First-principles data

| compound | symmetry | case | method | result | measured |
|---|---|---|---|---|---|
| CoNi<sub>3</sub> intermetallic | No. 187 | (0001)-plane biaxial strain: +0.5% | r2SCAN | density of states within about 0.2 eV of the Fermi level 1.169 states/eV per atom; mean Fermi velocity 3.014 10⁵ m/s; spin polarisation near the Fermi level -76.11 %; largest spin moment on one atom 1.998 μB; energy relative to the unstrained cell 0.814 meV/atom; mean in-plane stress, positive in tension 2.318 GPa | unstrained CoNi3 (alloy, Fm-3m): ordered moment 1.9 μB (for Co, neutron diffuse scattering) |
| yttrium nickel oxide (YNi<sub>2</sub>O<sub>6</sub>) | No. 162 | - | TPSS | density of states within about 0.2 eV of the Fermi level 0.617 states/eV per atom; spin polarisation near the Fermi level -67.40 %; largest spin moment on one atom 0.109 μB | - |
| AlB2-type CrB<sub>2</sub> | - | - | MS-B86bl | density of states within about 0.2 eV of the Fermi level 0.442 states/eV per atom; mean Fermi velocity 3.286 10⁵ m/s; spin polarisation near the Fermi level 61.43 %; largest spin moment on one atom 2.001 μB | ordered moment 0.5 μB (hexagonal C32 (AlB2-type), single crystal, for Cr, neutron scattering) |
| titanium nitride (Ti<sub>3</sub>N) | No. 182 | - | rev-vdW-DF2 | density of states within about 0.2 eV of the Fermi level 0.624 states/eV per atom | - |
| CoMoAs2 | P63/mmc | (10-10) surface, 11.8 Å film | r2SCAN+rVV10 | density of states within about 0.2 eV of the Fermi level 0.696 states/eV per atom | - |
| ScCrW<sub>4</sub> intermetallic | No. 8 | pressurized to 6 GPa | r2SCAN | density of states within about 0.2 eV of the Fermi level 0.663 states/eV per atom | - |
| CuAl2-type In<sub>2</sub>Cu | - | - | PBEsol | density of states within about 0.2 eV of the Fermi level 0.367 states/eV per atom | - |
| In<sub>2</sub>AgSn<sub>2</sub> intermetallic | No. 164 | - | r2SCAN | density of states within about 0.2 eV of the Fermi level 0.344 states/eV per atom; Drude plasma energy (mean over directions) 6.625 eV; Drude plasma energy (in the basal plane) 6.340 eV; Drude plasma energy (along c) 7.159 eV; resistivity times mean free path, ρλ (mean over directions) 13.52 10⁻¹⁶ Ω m²; resistivity times mean free path, ρλ (in the basal plane) 15.15 10⁻¹⁶ Ω m² | - |